| Compound | Space group | System | observed | Theory | Remark | Result |
|---|---|---|---|---|---|---|
| Bi$_4$Si$_3$O$_{12}$(110)/SiC(110) (F$\bar{4}$3m) interface | - | - | - | r²SCAN+rVV10 with HSE06 band edges | - | valence-band edge of the film above that of the substrate -2.12 eV |
| PbCuAsO$_4$ | No. 2 | - | - | r²SCAN+rVV10 | - | incompressibility 42 GPa |
| In$_{0.4375}$Ga$_{0.5625}$Sb–Al$_{0.875}$Ga$_{0.125}$Sb heterointerface on a (001) In$_{0.25}$Al$_{0.75}$Sb substrate | - | - | - | HSE06 + spin-orbit coupling | - | conduction-band edge of the second layer above that of the first layer 0.646 eV; valence-band edge of the first layer above that of the second layer 0.382 eV; calculated band gap of the first layer 0.256 eV; calculated band gap of the second layer 1.28 eV |
| Mg2NbN3 | C2/c | N vacancy, site 8f at 0.16 0.43 0.07 | - | r²SCAN with HSE06 band edges | further charges may be stable | ZPL (e⁻ capture at q = +2) 1.38 eV; reorganization energy for electron capture by the q = +2 defect 0.56 eV; average phonon energy ⟨ħω⟩ for electron trapping at a defect of charge +2 59 meV; lower limit on the Huang–Rhys factor for electron capture by a center of charge +2 9.5; classical ΔE$_b$ for nonradiative electron capture at charge +2 0.30 eV; PL peak position for radiative electron capture by the +2 charge state 0.82 eV |
| Pd8SbAs2 | C2/m | - | - | DFT-r2SCAN | - | Pd 4d electron count per atom (filled states) 9.3; Pd 4d-band center vs. E$_F$ (occupied states) -3.04 eV; Sb 5s electron count per atom (filled states) 1.6; Sb 5s-band center vs. E$_F$ (occupied states) -10.29 eV; Sb 5p electron count per atom (filled states) 3.3; Sb 5p-band center vs. E$_F$ (occupied states) -4.30 eV |
| Hf$_2$NbMn$_8$Al | No. 156 | u: 5.8, j: 1.1, double counting: fixed, bands: r2scan, kelvin: 600, wavelength: 5000 | - | r²SCAN+DMFT at 600 K with U = 5.8 eV, J = 1.1 eV and a fixed double counting | - | energy gap of the paramagnetic phase in the DMFT optical-response calculation 0.0 eV; DMFT-calculated reflectivity R at λ = 5000 nm 82 %; DMFT absorption coefficient at 5000 nm 24.8 per μm; DMFT optical conductivity integrated up to 0.5 eV, normalized to the band-structure value 76 %; α$_{sol}$ (flat metal surface, DMFT) 38.4 %; visible light transmittance of a 10 nm metal film (DMFT) 20 % |
| RbBiCdTe$_3$ | No. 63 | (010) face | - | r²SCAN+rVV10 | - | surface ionisation energy 3.4 eV |
| Zr2FePdBi2 | I-42d | electrons | - | HSE06 + spin-orbit coupling | - | max. power factor/τ (T = 300 K) 6.5 ×10¹⁰ W/(m K² s); max. power factor/τ (T = 600 K) 25 ×10¹⁰ W/(m K² s); max. power factor/τ (T = 900 K) 46 ×10¹⁰ W/(m K² s) |
| SbAs$_3$O$_2$S$_4$ | No. 8 | - | - | MACE-MPA-0+D3(BJ) (machine-learned potential) | - | volume per atom 19 Å3/atom |
| Sc$_6$Sn$_2$BiTe$_3$ | No. 12 | - | - | r²SCAN+rVV10 | - | density of states at the Fermi level with spin-orbit coupling 0.26 per eV per atom |
| NiSn | No. 55 | - | NiSn (phase not stated): formation enthalpy -62.7 kJ/mol, or -0.325 eV/atom (298 K) | DFT-r2SCAN | - | E$_f$ -0.2 eV/atom |
| ordered Sn$_{0.5}$Ge$_{0.25}$Si$_{0.25}$ | No. 187 | - | - | MS2 | - | calculated lowest direct bandgap 0.156 eV |
| W2CrSe4Te2 | P3m1 | at 8 GPa | - | rev-vdW-DF2 | - | volume per atom 20 Å3/atom |
| Mo2Ru3Si3Ge2 | P2/m | neutral Mo vacancy, 30-atom cell | - | HISS | - | density of electronic states g(E) within roughly 0.4 eV on either side of the Fermi level 0.299 states/eV per atom |
| GaAl$_7$N$_4$As$_4$ | No. 160 | - | - | DFT-HSE06 | - | calculated band gap 0.0 eV |
| Cs$_2$In$_2$Bi$_2$S | No. 139 | - | - | DFT-HSE06 | doubtful: it includes the strain energy of another functional's geometry | E$_f$ -0.4 eV/atom |
| InAl$_2$P$_2$As | No. 8 | - | - | PET-OMAD-S (machine-learned potential) | - | incompressibility 72 GPa |
| Bi$_2$O$_2$Te(103) deposited on BaMg$_2$P$_2$(0001) | - | - | - | r²SCAN+rVV10 | - | W$_{sep}$ 1.02 J/m2; closest atomic contact across the interface 1.96 Å; interface dipole Δ 0.55 eV |
| Au(100) deposited on SiSe$_2$(110) | - | - | - | r²SCAN+rVV10 | - | closest atomic contact across the interface 2.72 Å; interface dipole Δ 1.13 eV |
| P2/c GdTaO4(001) on P4bm Ba2TiSi2O8(100) | - | - | - | r²SCAN+rVV10 with HSE06 band edges | 4f levels left out | valence-band edge of the film above that of the substrate 0.67 eV; conduction-band edge of the film above that of the substrate 0.41 eV |
| gold(I) chloride (AuCl) | No. 141 | - | - | r²SCAN+rVV10 | - | volume per atom 24 Å3/atom |
| Na2Ti4O9 | C2/m | - | - | DFT-r2SCAN | has imaginary modes | high-frequency dielectric constant ε$_∞$ 4.19; ionic dielectric constant 19.8; index of refraction 2.05; optical anisotropy Δn 0.285; optical reflectivity at photon energies below E$_g$ 0.118; clamped-ion polarisability 22.7 Å³ per formula unit |
| Ba$_2$Ca$_2$Sb$_2$S | No. 139 | - | - | r²SCAN+rVV10 | - | ratio of bulk to shear moduli (K/G) 1.51; longitudinal sound velocity 4.14 km/s; S-wave velocity V$_S$ 2.46 km/s; mean sound speed 2.72 km/s; Debye temperature T$_D$ 248 K; glass limit of κ$_{lat}$ 0.47 W/m-K |
| hexagonal CdSe(10$\bar{1}$0) deposited on AgYTe$_2$(101) | - | - | - | r²SCAN+rVV10 | - | W$_{sep}$ 0.76 J/m2; closest atomic contact across the interface 2.79 Å; interface dipole Δ -0.17 eV |
| Lu$_4$GeAsSe$_2$ | No. 10 | - | - | DFT-r2SCAN | - | density of electronic states g(E) within roughly 0.2 eV on either side of the Fermi level 0.203 states/eV per atom |
| TbAsO4 | I41/amd | - | volume 13.24 Å³/atom (diffraction) | DFT-r2SCAN | - | volume per atom 13 Å3/atom |
| CaPdCuP$_2$ | No. 119 | - | - | DFT-r2SCAN | - | smallest phosphorus–phosphorus separation d$_{min}$ 2.22 Å; minimum Cu–P interatomic distance 2.43 Å; minimum Pd–P interatomic distance 2.43 Å; minimum Ca–P interatomic distance 3.07 Å |
| WPd$_9$Zn$_2$ | No. 123 | - | - | DFT-r2SCAN | - | tungsten electric field gradient (V$_{zz}$) 1.93 ×10²¹ V/m²; tungsten electric field gradient (EFG) asymmetry parameter 0.00; zinc electric field gradient (V$_{zz}$) 0.43 ×10²¹ V/m²; zinc electric field gradient (EFG) asymmetry parameter 0.00; Zn quadrupolar coupling magnitude 1.27 MHz; highest-frequency Zn NQR line 0.381 MHz |
| PtSbS | P213 | - | superconducting temperature 0.15 K (from the onset of zero resistance, on a polycrystal) | DFT-r2SCAN | - | EPC constant λ 0.61; relative contribution of the three lowest phonon branches to λ 15 %; SC transition temperature (Tc) 2.6 K; superconducting critical temperature T$_c$ (anisotropic calculation) 3.3 K; T$_c$^McMillan 3.1 K; superconducting transition temperature from the Allen–Dynes formula 3.2 K |
| Ba$_5$CmO$_6$ | No. 12 | - | - | DFT-r2SCAN | - | Fermi-level DOS projected onto Ba 5d orbitals (per eV per Ba atom) 0.36; Cm 6d PDOS at E$_F$ (states/eV/Cm atom) 0.12; Cm 5f PDOS at E$_F$ (states/eV/Cm atom) 0.040; Fermi-level DOS projected onto O 2p orbitals (per eV per O atom) 0.015 |
| Sc2TiPt3 | P4/mmm | - | - | r²SCAN+rVV10 | - | shear modulus G 41 GPa; Young's modulus of elasticity 113 GPa |
| TaNb$_2$Cr$_2$Mo | No. 65 | biaxial ε$_∥$ = -2.4%, (010) plane | - | DFT-PBEsol | - | frequency of the lowest Γ-point optical mode (negative values denote imaginary frequencies) 79.07 cm⁻¹ |